Within r2SCAN+rVV10, monoclinic TaF5 (tantalum pentafluoride) [C2/m, No. 12] is found to have a first-neighbor distance r(Ta–F) of 1.83 Å. Within PET-OMat-S (machine-learned potential), MgHgZn2S4 [R3m] is found to have a wavenumber of the lowest-lying optical phonon at the Brillouin zone centre (negative if imaginary) of 32.49 cm⁻¹, an average κ_L at 300 K of 2.988 W/m-K, an in-plane (⊥ c) lattice thermal conductivity at 300 K of 3.995 W/m-K, a κ_L,c(300 K) of 0.972 W/m-K and an isotropic average of the lattice thermal conductivity tensor at 300 K in the absence of isotopic disorder of 3.074 W/m-K. Within hybrid DFT (HSE06), GdYbS3 [Cmcm] is found to have a computed bandgap energy of 1.63 eV. Within r2SCAN+rVV10, orthorhombic MnSAt [Pmmn, No. 59] is found to have a first-neighbor distance r(Mn–S) of 2.43 Å and a first-neighbor distance r(Mn–At) of 2.88 Å. Within r2SCAN+rVV10, a TiC(100)/PbTe(100) junction is found to have a closest atomic contact across the interface of 2.17 Å. Within DFT (r2SCAN), Ba2NiCuN [P4/mmm] is found to have a real part ε_1 of the complex permittivity for 633 nm light of 0.69 and an absorptive part ε_2 of the complex permittivity for 633 nm light of 9.2. Within hybrid DFT (HSE06), a silicon antisite on the nitrogen site (Si_{N}) in amorphous Si40N40O20 (mean across sites) (remark: this method missed its lab check in oxides; a learned potential made the glass) is found to have a vertical (Franck–Condon) 0 → -1 transition level above the VBM of 3.17 eV, an E_CBM − ε_vert(0→-1) of 1.52 eV, a vertical (Franck–Condon) -1 → 0 transition level above the VBM of 1.27 eV and an E_CBM − ε_vert(-1→0) of 3.52 eV. A vacant hydrogen site (Va_{H}) in triclinic C14H13N5O5 [P-1, No. 2] (lattice site 2i, frac. coords [0.32, 0.48, 0.48]) was studied in r2SCAN+rVV10 with HSE06 band edges (remark: further charges may be stable), where its 0–0 transition energy for electron capture starting from charge state +1 equals 1.72 eV, its lattice reorganization energy λ (e⁻ capture, initial q = +1) equals 0.42 eV, its mean energy of the phonons coupled to electron capture by a center of charge +1 equals 135 meV, its classical electron capture barrier for charge state +1 equals 1.02 eV, its E_em (radiative e⁻ capture, initial charge +1) equals 1.31 eV and its PL FWHM (300 K, electron capture, initial charge +1) equals 0.56 eV. Within DFT (r2SCAN), tetragonal Ca5Pd2Sb [I4/mcm, No. 140] is found to have a Sb quadrupolar coupling magnitude of 36.3 MHz and a highest Sb NQR frequency of 10.9 MHz. Within DFT (r2SCAN), orthorhombic YVO4 (yttrium orthovanadate) [Cmcm, No. 63] is found to have a bandgap pressure coefficient α_P of -0.8 meV/GPa, a computed hydrostatic deformation potential of the gap (dE_g/dlnV) of 0.05 eV, a computed dE_g^dir/d ln V of -0.29 eV and a bulk modulus of 63.4 GPa. In experiments on YVO4 (I41/amd), the pressure slope of the gap is 18.7 meV/GPa (by optical absorption, on a single crystal) and the bulk modulus is 130 GPa (powder, high-pressure X-ray diffraction in nitrogen). Within DFT (r2SCAN), Ca3NpHf2N6 [C2/m] is found to have a maximum ρλ over the transport axes of 194 ×10⁻¹⁶ Ω m². orthorhombic La12AlSi5 [Immm, No. 71] was studied in DFT (r2SCAN), where its V/N equals 30.4 Å^3/atom. Within rVV10, monoclinic Sn4H8N2S2 [C2/c, No. 15] ((001) biaxial strain, ε = +2%) is found to have an electron band mass of 0.62 m_e. Within DFT (r2SCAN), M'-type yttrium tantalate(11-1) surface (O-terminated, with 2 O beneath) is found to have a perpendicular relaxation of the outermost oxygen atoms away from the slab's central plane of 0.09 Å. ZrPt3 on a CdSe(0001) substrate was studied in r2SCAN with HSE06 band edges (remark: this method failed its lab check), where its Schottky barrier Φ_n equals -0.41 eV and its Schottky barrier Φ_p equals 1.83 eV. AuZn12Ga6 [R-3] was studied in DFT (r2SCAN), where its bare Drude plasma energy equals 4.52 eV, its smallest principal Drude plasma energy ħω_p equals 4.38 eV, its position of the lowest plasmon resonance equals 12.66 eV, its plasmonic figure of merit −ε′/ε″ at 633 nm equals 0.75, its solar absorptance α_s (opaque) equals 21 % and its visible transmittance T_vis at a film thickness of 10 nm equals 12 %.